| compound | space group | theory | result | lab value |
|---|---|---|---|---|
| Pt6Ga8Si | R-3, #148 | DFT (r2SCAN) | NN Pt–Si separation 2.51 Å; NN Pt–Ga separation 2.52 Å | - |
| cubic perovskite PbTiO3 | - | DFT (r2SCAN) | cell volume per atom 12.2 A^3/atom | PbTiO3 (P4mm): volume = 12.62 Å³/atom (298 K, diffraction) |
| Ba2SnSbO6 | Fm-3m | DFT (r2SCAN) | unscreened plasma energy of the conduction electrons 3.66 eV; first (lowest) plasmon energy 1.88 eV; interband absorption edge 0.63 eV; optical transparency window width ΔE above the plasmon 2.94 eV; opaque-surface solar absorptance α_sol 59 %; light transmittance τv of a 10 nm layer 95 % | - |
| YMg5Al9C10 | Cm | r2SCANh | calculated energy gap 1.81 eV | - |